First-principles data

optB88-vdW run on SrGe2Se3 (space group No. 164) finished: V/N = 26.1 A^3/atom
MEAM (force field) run on MnFe3Co (space group I4mm) finished: V/N = 11.8 A^3/atom
r²SCAN run on CaZn2.5Ni2.5 (space group No. 191), random-alloy phase finished: V/N = 14.9 A^3/atom
SevenNet-l3i5 (machine-learned potential) run on Ir2ZrSi3 (space group No. 139) finished: V/N = 16.5 A^3/atom
r²SCAN run on CaCd2As2 (space group P-3m1) finished: V/N = 24.2 A^3/atom [experiment: volume = 23.99 Å³/atom (diffraction)]
LDA run on KHf2N3 (space group P-3m1) finished: V/N = 13.3 A^3/atom
PBEsol run on LiBaAs (space group No. 63) finished: V/N = 30.7 A^3/atom
r²SCAN run on CuGe2SiP4 (space group No. 121) finished: V/N = 19.1 A^3/atom
PBEsol run on Hg3MnS2Te2 (space group No. 166) finished: V/N = 22.7 A^3/atom
r2SCAN+rVV10 run on Zn2CdO3 (space group No. 44) finished: V/N = 13.0 A^3/atom
r²SCAN run on Cd3FeY10 (space group No. 194) finished: V/N = 28.2 A^3/atom
LDA run on MgGa2SiN4 (space group I-42m), at 6 GPa finished: V/N = 10.6 A^3/atom
r2SCAN+U run on TlCeMgBr6 (space group P-31c) finished: V/N = 36.4 A^3/atom
PBEsol run on Al3AgAs2Se2 (space group No. 115) finished: V/N = 23.5 A^3/atom
r²SCAN run on Cd2Hf4O (space group No. 12) finished: V/N = 18.6 A^3/atom
HSE06 run on dicalcium plumbide (Ca2Pb) (space group No. 62) finished: V/N = 33.1 A^3/atom